Laboratory data

[experimental] PrNiO3 (orthorhombic perovskite, Pnma, Z = 4, ceramic, Pbnm setting, powder diffraction): cell volume V = 221.8 Å³, or 11.09 Å³ per atom
[experimental] FeCuO2 (P63/mmc, 8 atoms per cell, diffraction): cell volume V = 91.33 Å³, or 11.42 Å³ per atom
[experimental] Gd2O2S (hexagonal La2O3 type, P-3m1, Z = 1): cell volume V = 85.64 Å³, or 17.13 Å³ per atom
[experimental] BaB2O4 (R3c, hexagonal axes, Z = 18, 293 K, diffraction): cell volume V = 1730 Å³, or 13.73 Å³ per atom